Computed values

AlBN2 (P-4m2), -3% uniaxial strain along [100]; r2SCAN meta-GGA; cell volume per atom 7.8 Å³ per atom
Fe3Pt (I4/mmm); r2SCAN meta-GGA; cell volume per atom 13.2 Å³ per atom [measured: Fe3Pt (Pm-3m): volume 12.97 Å³/atom (diffraction)]
TlTcF6 (R-3m); r2SCAN meta-GGA; cell volume per atom 16.0 Å³ per atom
NbIr5Al4 (P4/mmm); BEEF-vdW; cell volume per atom 14.2 Å³ per atom
FeCo<sub>5</sub>Ga<sub>4</sub> (P4/mmm, no. 123); r2SCAN meta-GGA; cell volume per atom 11.6 Å³ per atom
In2SnSe (I-42d); HSE06 hybrid DFT; cell volume per atom 33.1 Å³ per atom
andrémeyerite (BaFe<sub>2</sub>Si<sub>2</sub>O<sub>7</sub>); r²SCAN+U; cell volume per atom 13.5 Å³ per atom
CaLa<sub>4</sub>Fe (P2<sub>1</sub>/m, no. 11); r2SCAN meta-GGA; cell volume per atom 35.4 Å³ per atom
Ti<sub>2</sub>CoPd (Cmmm, no. 65); HSE12; cell volume per atom 13.9 Å³ per atom
CaMn6P4 (P-6m2); r2SCAN meta-GGA; cell volume per atom 14.6 Å³ per atom
Sb<sub>7</sub>PS<sub>12</sub> (Pm, no. 6); HSE06+D3; cell volume per atom 24.2 Å³ per atom
Hf<sub>3</sub>TaSe<sub>8</sub> (P2/m, no. 10); r²SCAN+D3(BJ); cell volume per atom 24.3 Å³ per atom
half-Heusler MgPtSb (F-43m, no. 216); DFT-LDA; cell volume per atom 20.1 Å³ per atom
ordered InTa<sub>0.5</sub>Nb<sub>0.5</sub>O<sub>4</sub> (P2, no. 3); DFT (PBEsol); cell volume per atom 12.1 Å³ per atom
MgHf<sub>2</sub>N<sub>3</sub> (P6<sub>3</sub>/mmc, no. 194); r2SCAN meta-GGA; cell volume per atom 11.5 Å³ per atom
RuPd<sub>3</sub>Pt<sub>2</sub>Si<sub>3</sub> (Amm2, no. 38); r2SCAN meta-GGA; cell volume per atom 14.3 Å³ per atom